Benchmark for ε-ZrH2

Volume. In the lab it is 9.25 Å³/atom (diffraction). Calculations give 8.774 Å³/atom with LDA, 9.22 Å³/atom with PW91, 9.09 Å³/atom with r2SCAN+rVV10, 9.227 Å³/atom with optB88-vdW, 9.154 Å³/atom with r²SCAN, 9.457 Å³/atom with LAK, 9.193 Å³/atom with PBE, 9.297 Å³/atom with SevenNet-l3i5 (machine-learned potential), 8.928 Å³/atom with PBEsol, 8.998 Å³/atom with OFR2, 8.929 Å³/atom with PET-OMAD-S (machine-learned potential) and 9.153 Å³/atom with PET-OMat-S (machine-learned potential).

Cohesive energy. Measurements give 4.19 eV per atom. Calculations give 4.21 eV/atom with r2SCAN+rVV10, 4.15 eV/atom with PBE, 4.09 eV/atom with r²SCAN and 4.09 eV/atom with the RPA on formation and cohesion (on PBE's orbitals).

Entropy at 300 K. Measurements give 35 J/(mol K) (standard entropy, single crystal, 298 K). Calculations give 33.84 J/(K mol ZrH2) with PBEsol, 35.16 J/(K mol ZrH2) with PET-OMAD-S (machine-learned potential), 33.72 J/(K mol ZrH2) with r²SCAN and 34.77 J/(K mol ZrH2) with PBE.

Heat capacity at 300 K. Experiment gives 31 J/(mol K) (heat capacity, single crystal, 298 K) and 30.96 J/(mol K) (heat capacity, 298 K). Calculations give 30.9 J/(K mol ZrH2) with PET-OMAD-S (machine-learned potential), 30 J/(K mol ZrH2) with r²SCAN, 30.48 J/(K mol ZrH2) with PBE, 29.67 J/(K mol ZrH2) with PBEsol and 30.6 J/(K mol ZrH2) with PBEsol, quasi-harmonic to first order, at constant pressure.

Bulk modulus. Measurements give 125 GPa. Calculations give 141.3 GPa with PBEsol, 132.5 GPa with PBE, 147 GPa with LDA, 140 GPa with SevenNet-l3i5 (machine-learned potential), 138 GPa with r²SCAN, 127.8 GPa with PET-OMAD-S (machine-learned potential) and 131.5 GPa with PET-OMat-S (machine-learned potential).

Formation energy. Measurements give -163 kJ/mol, or -0.563 eV/atom (formation enthalpy, 298 K), -167.4 kJ/mol, or -0.5783 eV/atom (formation enthalpy), -169 kJ/mol, or -0.5839 eV/atom (formation enthalpy, single crystal, 298 K) and -40.4 kcal/mol, or -0.584 eV/atom (formation enthalpy, single crystal, 298.15 K). Calculations give -0.657 eV/atom with r2SCAN+rVV10, -0.633 eV/atom with r²SCAN, -0.57 eV/atom with the RPA on formation and cohesion (on PBE's orbitals), -0.674 eV/atom with PBEsol, -0.576 eV/atom with PBE and -0.597 eV/atom with PET-OMat-S (machine-learned potential).

Thermal expansion at 300 K. In the lab it is 9.3 10⁻⁶/K (polycrystal, 297 to 573 K, X-ray diffraction). Calculations give 5.853 10⁻⁶/K with PBE, 5.323 10⁻⁶/K with PBEsol, 6.3 10⁻⁶/K with PBEsol, fully quasi-harmonic, 11.16 10⁻⁶/K with PET-OMAD-S (machine-learned potential), 5.626 10⁻⁶/K with r²SCAN and 6.2 10⁻⁶/K with PBEsol, quasi-harmonic to first order.

Density. Experiment gives 5.6 g/cm³ (298 K) and 5.61 g/cm³ (fct). Calculations give 5.64 g/cm³ with r²SCAN, 5.781 g/cm³ with PBEsol, 5.615 g/cm³ with PBE and 5.67 g/cm³ with r2SCAN+rVV10.

Lattice constant c. Measurements give 4.45 Å (tetragonal, 298 K). Calculations give 4.42 Å with r²SCAN, 4.408 Å with PBE and 4.332 Å with PBEsol.

Lattice constant a. In the lab it is 3.52 Å (tetragonal) and 3.527 Å (body-centred tetragonal, X-ray diffraction). Calculations give 3.534 Å with PBE, 3.522 Å with r²SCAN and 3.516 Å with PBEsol.